Computed values

formula, symmetry, case, measured, theory, remark, E_f [eV atom⁻¹]
IKO₃, No. 11, -, "formation enthalpy = -508.2 kJ/mol (monoclinic, 298 K)", DFT-PBEsol, doubtful, -1.07
Co3Ni3Pt2, Pmmm, 1 + 1 superlattice, -, DFT-r2SCAN, -, -0.10
Ag₂CdGaInZn, No. 6, "(1,1) superlattice", -, MACE-MPA-0 (machine-learned potential), doubtful: it relaxed to a cell whose proportions differ from the given one's by over 8%, 0.02
half-Heusler FeSbTi, -, -, -, DFT-r2SCAN, -, -0.35
MgPb2SnS4, P2/m, -, -, DFT (LDA), -, -0.76
CsGaSe₂, No. 15, -, -, r2SCAN+D3(BJ), doubtful: it includes the strain energy of another functional's geometry, -1.16
Zn2HfO4, Fd-3m, -, -, DFT-r2SCAN, -, -2.39
YZn3Sb3, P63/mmc, -, -, r2SCAN+rVV10, -, -0.39
CaC2, I4/mmm, -, "formation enthalpy = -59.8 kJ/mol (C11, 298 K)", LAK, -, -0.12
tetragonal perovskite O₃PbTi, -, -, "formation enthalpy = -1194 kJ/mol (298 K, Kubaschewski's thermochemical tables)", DFT-r2SCAN, -, -2.54
BaNiZn₁₁, No. 12, -, -, DFT-r2SCAN, -, -0.12
Al₂GeMgN₄, No. 121, -, -, DFT-r2SCAN, -, -1.15